Compound & Space group & Case & measured & Theory & Result \\
\hline
SnGeO$_3$ & P2$_1$/c, No. 14 & - & - & r2SCAN+rVV10 & E$_f$ -1.61 eV/atom \\
KNO$_3$-III & - & - & volume = 15.04 Å³/atom (123 K, diffraction) & PBEsol & volume 15.3 Å^3/atom \\
W$_5$Cr & C2/m, No. 12 & - & - & MACE-MPA-0 (machine-learned potential) & volume 15.4 Å^3/atom \\
Nb$_4$SiTe$_4$ & Pbam, No. 55 & - & - & r2SCAN+rVV10 & incompressibility 30 GPa \\
K4B10O15(OH)4 & C2/c & interstitial K & - & r2SCAN with HSE06 band edges & N$_{unpaired}$ (q = +1) 0.00; N$_{unpaired}$ (q = 0) 1 \\
FeAuNi & I4mm, No. 107 & - & - & r2SCAN & frequency of the lowest Γ-point optical mode (negative values denote imaginary frequencies) 103.5 1/cm \\
SrSc2Te4 & Pnma & - & - & r2SCAN+rVV10 & electron density-of-states effective mass 0.73 m_0; effective conduction band density of states (300 K) 1.6e+19 cm⁻³; energy difference between the first and second conduction bands 0.13 eV; hole effective mass m$_p$* 0.45 m_0; hole density-of-states effective mass 0.68 m_0; N$_v$ at 300 K 1.4e+19 cm⁻³ \\
HfMn10Si2 & Cmcm & - & - & r2SCAN & magnetization 0.27 T; spin polarisation P(E$_F$) 19 % \\
Ba$_2$Sr$_2$AgAuO$_4$F$_2$ & Cm, No. 8 & superlattice with a 2 + 2 repeat & - & HLE17 & effective mass of electrons 1.13 m_0 \\
K$_2$BaMgI$_6$ & Cmc2$_1$, No. 36 & temperature: 300 & - & Boltzmann equation in PET-MAD, on a structure that the potential relaxed and DFT didn't & mean relative phonon linewidth at 300 K (BTE, machine-learning potential) 6.14 % \\
Ba$_3$SeF$_3$ & R-3, No. 148 & - & - & r2SCAN+rVV10 & minimum barium–fluorine bond distance d$_{min}$ 2.64 angstrom; minimum barium–selenium bond distance d$_{min}$ 3.25 angstrom \\
Li$_2$Tl$_2$NiF$_6$ & R-3m, No. 166 & - & - & r2SCAN+U & energy separation to the next valence band of the same spin 0.01 eV \\